Computed values

DFT-HSE06 predicts that Mo4Ag (I4/m) (remark: doubtful: it includes the strain energy of another functional's geometry) has an enthalpy of formation of 0.5 eV atom⁻¹. HSE06 + SOC predicts that conduction electrons in HfSeS (P3m1) has a peak thermoelectric power factor per relaxation time at 300 K of 30 ×10¹⁰ W/(m K² s), a peak thermoelectric power factor per relaxation time at 600 K of 79 ×10¹⁰ W/(m K² s) and a peak thermoelectric power factor per relaxation time at 900 K of 120 ×10¹⁰ W/(m K² s). r²SCAN+rVV10 predicts that the Cr (110)/WO$_2$ (100) interface has a work of separation (WoS) of 2.84 J/m^2, a work of adhesion (limited to the metal's work of cohesion) of 2.84 J/m^2, an angle of contact of 95 ° and a film–substrate separation of 1.47 Å. DFT-r2SCAN predicts that La2Sc2O (P4/mmm) has a ħω_p of 3.57 eV, a root-mean-square Fermi velocity of 4.23 ×10⁵ m/s, a λ × ρ$_0$ of 17.1 ×10⁻¹⁶ Ω m², a smallest principal plasma frequency of 3.35 eV, a max. plasma freq. of 3.96 eV and a ρλ product along the best axis of 15.3 ×10⁻¹⁶ Ω m². r²SCAN+rVV10 predicts that EuAg2GeSe4 (I222) has a m*$_{DOS}$ (electrons) of 0.49 m_0, a N$_c$ at 300 K of 8.7e+18 cm⁻³, an E(next same-spin CB) − E(lowest CB) of 0.02 eV, a hole eff. mass of 1.3 m_0, a m$_h$* (DOS) of 0.85 m_0 and an effective density of states in the valence band at 300 K of 2e+19 cm⁻³. DFT-r2SCAN predicts that Zn$_4$Ta$_2$O$_9$ (P$\bar{1}$) has an average Bader volume of Zn of 9.9 Å3, an average Bader volume of Ta of 9.1 Å3 and an average Bader volume of O of 13.0 Å3. r²SCAN with HSE06 band edges gives antisite Ca on the W sublattice in tricalcium tungstate (R$\bar{3}$) (site 3b at 0 0 0.5) (remark: further charges may be stable) a (0/-2) level relative to the valence band maximum of 2.05 eV, a (0/-2) level's depth below the conduction band minimum of 2.83 eV, a (-3/-4) level relative to the valence band maximum of 3.25 eV and a (-3/-4) level's depth below the conduction band minimum of 1.62 eV. MACE-MPA-0 (machine-learned potential) predicts that CoNi$_4$Al$_5$ (P3m1) has an elastic stiffness coefficient c$_{44}$ of 58.31 GPa, a VRH Poisson's ratio of 0.322, a longitudinal acoustic velocity (polycrystalline average) of 6.250 km s⁻¹, a shear sound speed (polycrystalline) of 3.202 km s⁻¹ and a Debye temperature from elastic wave velocities of 456.0 K. r²SCAN+U predicts that AgMnCl$_3$ (R$\bar{3}$) has an occupation n_4d per Ag atom of 9.9, an Ag 4d-band center vs. VBM (occupied states) of -1.61 eV, an occupation n_3d per Mn atom of 5.2, a Mn 3d-band center vs. VBM (occupied states) of -3.06 eV, an occupation n_3p per Cl atom of 5.6 and a Cl 3p-band center vs. VBM (occupied states) of -2.80 eV. r²SCAN+rVV10 predicts that zirconium dichloride (P$\bar{1}$) has a G of 22.7 GPa, a Young's modulus E of 55.5 GPa, a ν of 0.22, a ρ of 3.80 g/cm3, a B of 32.6 GPa and an A$_U$ of 0.46. DFT-r2SCAN predicts that Ga$_4$P$_3$As (Amm2) has a lowest zone-center optical phonon frequency (negative if imaginary) of 72.81 1/cm, an isotropic average of the lattice thermal conductivity tensor at 300 K of 46.49 W/m·K and an isotopically pure lattice thermal conductivity κ$_{pure}$ at 300 K, averaged over x, y and z of 48.23 W/m·K. DFT-r2SCAN predicts that TiAgIn$_2$ (P4/mmm) has a relative change in magnetic moment per unit volumetric strain, (dM/M)/(dV/V) of 3.25 and a B of 87.4 GPa. r²SCAN+rVV10 predicts that a cubic SrMg (110)/tetragonal PbTiO$_3$ (100) stack has a shortest interatomic distance across the interface of 2.03 Å and an interface dipole potential of -0.51 eV. r²SCAN+rVV10 gives 2H-tantalum disulfide (P6$_3$/mmc) a magnitude of the S quadrupole coupling constant of 6.02 MHz and a highest pure quadrupole resonance frequency of sulfur of 3.01 MHz. r²SCAN+rVV10 with HSE06 band edges predicts that a Ce-for-Tb substitution in Rb$_2$TbScTe$_4$ (P2/m) has an emission FWHM at 300 K for electron capture in charge state +1 of 0.32 eV. DFT-r2SCAN predicts that AgAuS$_4$ (P2/c) has a G of 19.0 GPa, a Young's modulus E of 49.7 GPa, a ν of 0.31, a ρ of 5.73 g/cm3, a B of 38.0 GPa and an A$_U$ of 1.4. r²SCAN+rVV10 gives amorphous Hf59La32Sr9 oxynitride with 30% N (remark: a learned potential made the glass; this method failed its lab check; its conductivities tend to be low) a thermal conductivity (Allen-Feldman, 100 K) of 0.394 W/m·K, a thermal conductivity (Allen-Feldman, 150 K) of 0.518 W/m·K, a thermal conductivity (Allen-Feldman, 200 K) of 0.607 W/m·K, a thermal conductivity (Allen-Feldman, 250 K) of 0.669 W/m·K, a thermal conductivity (Allen-Feldman, 400 K) of 0.766 W/m·K and a thermal conductivity (Allen-Feldman, 500 K) of 0.796 W/m·K. DFT-r2SCAN predicts that the sodium sulphate-V (111) surface (Na-terminated, with O beneath) has a surface energy of 0.4 J/m^2. r²SCAN+rVV10 gives P21/m ZrSe3(001) on C2/c BiVO4(010) a work of interfacial separation of 0.343 J/m^2, a shortest interatomic distance across the interface of 3.11 Å and an interface dipole potential of -0.459 eV. DFT-HSE06 gives a vacancy on the P sublattice in Ba$_3$Sn$_2$P$_4$ (P2$_1$/c) (site 4e at 0.07 0.68 0.2) (remark: further charges may be stable) a (+1/0) level relative to the valence band maximum of 1.33 eV and a (+1/0) level's depth below the conduction band minimum of 0.02 eV. DFT-HSE06 gives Ba$_2$YGaTe$_5$ (Cmc2$_1$) an electronic dielectric constant of 7.21, a refractive index n of 2.69, a birefringence magnitude of 0.170, a sub-gap reflectivity R of 0.209 and an α$_{el}$ of 51.3 Å³ per formula unit. r²SCAN+rVV10 predicts that WMo$_2$Se$_2$Te$_4$ (P3m1) (-2% biaxial strain in the (0001) plane) (remark: without LO-TO splitting) has a highest Γ-point phonon frequency of 301 1/cm. r²SCAN+U gives CoW(PO$_4$)$_2$ (P2$_1$/m) a cobalt electric field gradient (V$_{zz}$) of 10.2 ×10²¹ V/m², an EFG asymmetry parameter η at the Co site of 0.68, a magnitude of the Co quadrupole coupling constant of 104 MHz, a highest pure quadrupole resonance frequency of cobalt of 21.2 MHz, a tungsten electric field gradient (V$_{zz}$) of 43.6 ×10²¹ V/m² and an EFG asymmetry parameter η at the W site of 0.75. r²SCAN+U+rVV10 gives trirutile V$_2$WO$_6$ a max. atomic moment of 1.50 Bohr magnetons, a saturation magnetic polarisation J$_s$ of 0.00 T and an energy advantage of parallel spin alignment over the best alternative arrangement of -20 meV per magnetic atom. When V2WO6 (P42/mnm) is measured, the ordered moment is 0.9 μB (for V, neutron powder diffraction). HSE06 + SOC gives the interface of AlP$_{0.125}$As$_{0.875}$ with ZnTe$_{0.75}$S$_{0.25}$, (110) orientation, at the in-plane lattice constant of Zn$_{0.75}$Cd$_{0.25}$Se (remark: this method failed a lab check: barrier for electrons) an E$_c$(second layer) - E$_c$(first layer) of 0.299 eV. mBJ predicts that cesium tantalate (Cmmm) has a theoretical E$_g$^dir of 3.508 eV. r²SCAN+rVV10 gives tantalum pentafluoride (C2/m) a m*$_{DOS}$ (electrons) of 5.6 m_0, a N$_c$ at 300 K of 3.3e+20 cm⁻³, a gap to the next-higher conduction band of 0.32 eV, a hole eff. mass of 26 m_0, a m$_h$* (DOS) of 30 m_0 and an effective density of states in the valence band at 300 K of 4.1e+21 cm⁻³. DD-RSH-CAM predicts that P on Ga's site in GaAlP2 (I-42d) has a (+2/+1) level relative to the valence band maximum of 1.21 eV, a (+2/+1) level's depth below the conduction band minimum of 1.19 eV, a (+1/0) level relative to the valence band maximum of 1.60 eV, a (+1/0) level's depth below the conduction band minimum of 0.80 eV, a (0/-1) level relative to the valence band maximum of 2.16 eV and a (0/-1) level's depth below the conduction band minimum of 0.24 eV. DFT-PBEsol gives lutetium orthovanadate (P2/c) a lowest zone-center optical phonon frequency (negative if imaginary) of 85.30 1/cm, an average ε$_∞$ of 6.145 and a polarization-averaged long-wavelength refractive index of 2.479. r²SCAN with HSE06 band edges predicts that a Nb-for-Sn substitution in tin disulfide (Fd$\bar{3}$m) (remark: further charges may be stable) has a (+1/0) level relative to the valence band maximum of 1.35 eV, a (+1/0) level's depth below the conduction band minimum of 0.72 eV, a (0/-1) level relative to the valence band maximum of 1.68 eV and a (0/-1) level's depth below the conduction band minimum of 0.40 eV. r²SCAN+rVV10 gives Ca$_2$Bi$_4$Sb (I4/mmm) an enthalpy of formation of -0.5 eV atom⁻¹. DFT-r2SCAN gives Ba$_2$RhGa$_3$ (P6$_3$/mmc) (remark: metallic, and in good metals electrons carry most of the heat) a bulk-to-shear modulus ratio of 1.79, a v$_l$ of 3.37 km s⁻¹, a transverse elastic wave velocity v$_t$ of 1.90 km s⁻¹, a Debye sound velocity v$_D$ of 2.12 km s⁻¹, a Debye temp. of 217 K and a minimum lattice contribution to the thermal conductivity of 0.47 W/m·K.